According to SevenNet-l3i5 (machine-learned potential), Sr2CdO3 [Imm2] (+0.8% biaxial strain in the (001) plane) has a volume of 16.7 Å³/atom.
According to DFT-r2SCAN, tetragonal NpBe2Si2 [#129] has a volume of 14.3 Å³/atom.
At the DFT-r2SCAN level, gamma-potassium nitrate shows a field gradient Vzz (K) of 1.53 ×10²¹ V/m², a field gradient's asymmetry (K) of 0.00, a quadrupole coupling size (K) of 2.23 MHz, a highest NQR line (K) of 1.12 MHz, a field gradient Vzz (N) of -0.049 ×10²¹ V/m² and a field gradient's asymmetry (N) of 0.00.
According to r2SCAN+D3(BJ), orthorhombic hydrogen chloride [#62] (pressure: 1.5 GPa) has a calculated band gap of 6.36 eV.
According to r2SCAN+U, rhombohedral Bi2MgFeO6 [#146] has a field gradient Vzz (Mg) of 0.49 ×10²¹ V/m², a field gradient's asymmetry (Mg) of 0.14, a quadrupole coupling size (Mg) of 2.35 MHz, a highest NQR line (Mg) of 0.702 MHz, a field gradient Vzz (Fe) of 2.86 ×10²¹ V/m² and a field gradient's asymmetry (Fe) of 0.22.
At the r2SCAN+D3(BJ) level, C4H11NO2 [P21/c] (remark: doubtful: two programs disagree under rVV10) shows a lattice constant a of 5.959 Å and a lattice constant b of 10.58 Å. Experimentally, C4H11NO2 (P21/c) has a = 6.086 Å (single crystal, 200 K, single-crystal X-ray diffraction, on the paper's own axes).
According to DFT-r2SCAN, hexagonal ScAuSi [#187] has a field gradient Vzz (Si) of 3.79 ×10²¹ V/m² and a field gradient's asymmetry (Si) of 0.00.
At the DFT-r2SCAN level, monoclinic CsLuP2O7 [#14] shows a bulk modulus of 45 GPa.
At the DFT-r2SCAN level, tetragonal ordered TaGa1.5Al1.5 [#115] shows a reflectance (450 nm) of 56 %, a reflectance (550 nm) of 53 %, a reflectance (633 nm) of 52 % and a reflectance (650 nm) of 52 %.
According to DFT-r2SCAN, orthorhombic ordered In0.5Al0.5P0.5Sb0.5 [#25] has a lowest optical phonon at the zone centre (negative if imaginary) of 35.54 cm⁻¹.
According to r2SCAN with spin–orbit coupling, electron transport in orthorhombic Ba2BiScO5 [#36] has a highest power factor over relaxation time (300 K) of 12 ×10¹⁰ W/(m K² s), a highest power factor over relaxation time (600 K) of 25 ×10¹⁰ W/(m K² s) and a highest power factor over relaxation time (900 K) of 34 ×10¹⁰ W/(m K² s).
At the DFT-r2SCAN level, Nb4AsP3 [Pmm2] (-3% biaxial strain in the (001) plane) shows a lattice constant a of 3.259 Å, a lattice constant b of 3.276 Å, a lattice constant c of 11.89 Å, a density of 7.056 g/cm³, a mean distance to the nearest neighbour of 2.521 Å and a shortest distance from P to its first shell of neighbours of 2.512 Å.